{"compound": "tetragonal Be2SeS", "space_group": "P-4m2, No. 115", "method": "DFT (r2SCAN)", "ab-plane effective electron mass [m0]": 0.43, "electron effective mass along the c axis [m0]": 0.25}
{"compound": "trigonal Mg2SrAs2", "space_group": "P-3m1, No. 164", "system": "self-localized electron", "method": "r2SCAN+rVV10", "remark": "no self-trapped carrier was found", "EST [eV]": 0.00}
{"compound": "trigonal Zn2LaBaSi2", "space_group": "P-3m1, No. 164", "method": "DFT (r2SCAN)", "heat of formation [eV atom⁻¹]": -0.6}
{"compound": "trigonal RhLiS2", "space_group": "P-3m1, No. 164", "method": "r2SCAN shifted to the HSE06 gap", "refractive index for 589 nm light polarised normal to the c axis": 4.15, "nc(589 nm)": 3.82}
{"compound": "covellite copper(II) sulfide", "experiment": "a = 3.79, c = 16.38 Å (covellite type (B18))", "method": "optB86b-vdW", "cell parameter a [Å]": 3.784, "c lattice constant [Å]": 16.373}
{"compound": "orthorhombic AuAg14Pd", "space_group": "Amm2, No. 38", "method": "DFT (r2SCAN)", "bulk resistivity times mean free path along the axis where the product is largest [×10⁻¹⁶ Ω m²]": 12.6}
{"compound": "HgCd3Te4", "space_group": "P-4m2", "method": "r2SCAN + SOC", "remark": "The undoped crystal's own electrons and holes change the coefficient by 10 μV/K or more up to 10¹⁸ per cm³ at 600 K and up to 10¹⁹ at 900 K, and the second set's often at heavier doping and lower temperature too. Those values, of which some even have their sign reversed, hang on the gap, and on giving electrons and holes the same relaxation time. r2SCAN usually makes a gap too narrow. HSE06 gives these bands a gap of 0.84 eV", "intrinsic thermopower at 300 K [μV K⁻¹]": -634, "intrinsic thermopower at 600 K [μV K⁻¹]": -311, "intrinsic thermopower at 900 K [μV K⁻¹]": -207}
{"compound": "orthorhombic NbCu2KSe4", "space_group": "Ama2, No. 40", "system": "Mg at the Cu position, at (0, 0, 0.26), Wyckoff 4a", "method": "r2SCAN+rVV10 with HSE06 band edges", "zero-phonon line (ZPL) for hole capture at q = 0 [eV]": 1.41, "relaxation energy for hole capture in charge state 0 [eV]": 0.15, "peak photon energy emitted if hole capture by the 0 charge state is radiative [eV]": 1.26, "photoluminescence linewidth at 300 K for recombination of a valence-band hole with the defect in charge state 0 [eV]": 0.21}
{"compound": "phenakite-type Be2GeO4", "experiment": "refractive index 1.72 (powder, at 589 nm, in the basal plane, grain immersion in white light)", "method": "r2SCAN shifted to the HSE06 gap", "n(0)": 1.69, "electronic contribution to the dielectric constant": 2.85, "refractive index at 589 nm": 1.70, "zero-frequency electronic birefringence Δn(0)": 0.015, "optical anisotropy Δn (589 nm)": 0.015, "Abbe number (νd)": 71}
{"compound": "monoclinic Li3Cs2I5", "space_group": "C2/m, No. 12", "method": "r2SCAN+rVV10", "highest phonon frequency ω_max [cm⁻¹]": 334, "zone-center wavenumber νLO of the highest longitudinal mode [cm⁻¹]": 334, "phonon band centre [cm⁻¹]": 111, "Debye temperature from the first moment of the phonon density of states [K]": 214, "width of the largest phonon bandgap [cm⁻¹]": 78, "zero-point vibrational energy (ZPVE) [meV per atom]": 20.7}
{"compound": "Sr2Pt6SnSi", "space_group": "C2/m", "method": "DFT (r2SCAN)", "intraband plasma frequency [eV]": 3.47, "vF,rms [×10⁵ m/s]": 6.12, "bulk resistivity × electron mean free path [×10⁻¹⁶ Ω m²]": 26.0, "lowest plasma frequency ωp [eV]": 2.99, "maximum plasma energy ħω_p [eV]": 3.79, "product of resistivity and electron mean free path along the most favourable axis [×10⁻¹⁶ Ω m²]": 22.6}
{"compound": "tetragonal Nb5Ta2Ti", "space_group": "I4/mmm, No. 139", "method": "DFT (PBEsol)", "K0 [GPa]": 181}
{"compound": "kesterite Ag2ZnGeS4", "space_group": "I-4", "method": "AMSET without the carriers' screening of phonons (r2SCAN's bands fitted to HSE06's, with spin-orbit coupling)", "relative contribution of polar optical phonons to electron scattering in the pure crystal at 600 K [%]": 92, "AMSET n-type PF_best/PF_worst at 600 K and the optimal doping for the best axis": 1.0, "(S²σ)_max along the best-performing axis (n-type, T = 600 K, AMSET) [μW/(cm K²)]": 4.4, "σ (AMSET, ne = 10¹⁹ cm⁻³, T = 600 K) [S/cm]": 111, "electron mobility at n = 10¹⁹ cm⁻³ and 600 K (AMSET) [cm²/(V s)]": 69}
{"compound": "orthorhombic GaPt3Ba2", "space_group": "Pmm2, No. 25", "method": "DFT (r2SCAN)", "modulus of rigidity [GPa]": 23.5, "modulus of elasticity [GPa]": 63.6, "Poisson's ratio ν": 0.35, "crystallographic density Dx [g/cm^3]": 9.82, "bulk modulus of elasticity [GPa]": 66.7, "elastic anisotropy (universal index)": 0.49}
{"compound": "tetragonal AlGa3Rh4La2", "space_group": "P-4m2, No. 115", "method": "DFT (r2SCAN)", "remark": "metallic, and in good metals electrons carry most of the heat", "B/G ratio": 3.64, "longitudinal sound velocity [km s⁻¹]": 4.56, "transverse sound velocity [km s⁻¹]": 2.04, "average sound velocity [km s⁻¹]": 2.31, "Debye characteristic temperature [K]": 258, "minimal lattice thermal conductivity (k_min) [W/m-K]": 0.68}
{"compound": "bixbyite yttrium oxide", "system": "Ca at the Y position", "method": "hybrid DFT (HSE06)", "net spin moment at charge 0 [μB]": 1, "net spin moment at charge -1 [μB]": 0}